[PET-OMAD-S (machine-learned potential)] SrLuAgS3 (Cmcm): E_form = -1.6 eV atom⁻¹
[r²SCAN] PdGa2O3 (P-1): E_form = -1.7 eV atom⁻¹
[LDA] MnFeGe2 (P4/mmm) (remark: doubtful: it includes the strain energy of another functional's geometry): E_form = 0.0 eV atom⁻¹
[r²SCAN+rVV10] (O2)Al2F8 (P-1): E_form = -2.6 eV atom⁻¹
[r²SCAN] bismuth indate (R3c): E_form = -1.5 eV atom⁻¹
[SevenNet-l3i5+D3(BJ) (machine-learned potential)] LuSc3C2F4 (Cm): E_form = -2.5 eV atom⁻¹
[r²SCAN] Sr0.25La0.75Pd2Ge2 (I4/mmm), random substitutional alloy: E_form = -0.8 eV atom⁻¹
[r²SCAN] LaGa3Ge (Cmcm): E_form = -0.5 eV atom⁻¹
[r²SCAN] Hf5Ga3 (P63/mcm): E_form = -0.5 eV atom⁻¹; vs measured: formation enthalpy = -363.2 kJ/mol, or -0.4705 eV/atom (298 K, direct synthesis calorimetry)
[SCAN] Al3P2As (P-4m2) (remark: doubtful: it includes the strain energy of another functional's geometry): E_form = -0.7 eV atom⁻¹
[r²SCAN] α-magnesium sulphate: E_form = -2.1 eV atom⁻¹; vs measured: formation enthalpy = -1284.9 kJ/mol (298 K)
[r²SCAN] Ti2AuIn (P4/mmm): E_form = -0.4 eV atom⁻¹
[r²SCAN] HoGaO3 (Pnma): E_form = -3.0 eV atom⁻¹
[HSE06] Hf8Al3Pb (P422): E_form = -0.3 eV atom⁻¹
[PBEsol] Ca2Pb4Te3Se3 (Pmmm), 1 + 1 superlattice: E_form = -0.9 eV atom⁻¹
[vdW-DF3-opt2] Cs2AgF4 (Cmce): E_form = -2.2 eV atom⁻¹